Hg₄SSe₂Te (Pmm2) by PBEsol+U → volume per atom 29 Å³ per atom
Sc₂WRh₉ (P4/mmm) by r²SCAN → volume per atom 15 Å³ per atom
Zr₄Mn₇Ge₆ (Im3̄m) by r²SCAN → volume per atom 16 Å³ per atom
Sr2AgIn3 (P3m1) by r²SCAN → volume per atom 29 Å³ per atom
hcp Co (P6₃/mmc) by rMS-RPBEl → volume per atom 11 Å³ per atom [lab value: volume 11.07 Å³/atom (diffraction)]
V5Ge3 (P63/mcm), -3% biaxial strain in the (0001) plane by CHGNet 0.3.0 (machine-learned potential) → volume per atom 14 Å³ per atom [lab value: unstrained V5Ge3 (P63/mcm): volume 14.23 Å³/atom (diffraction)]
HI₃ (P2₁/m), at 6 gigapascals by rev-vdW-DF2 → volume per atom 26 Å³ per atom
Ta₄CoP (P4/mcc) by r²SCAN → volume per atom 15 Å³ per atom
SiBr₂F₁₀ (P2₁/c) by r2SCAN+rVV10 → volume per atom 14 Å³ per atom
Ba₂CeSbO₆ (C2/m) by r2SCAN+U → volume per atom 16 Å³ per atom
LaCuGa (C2/m) by r²SCAN → volume per atom 22 Å³ per atom
La₂NiS (Cmcm) by r²SCAN → volume per atom 25 Å³ per atom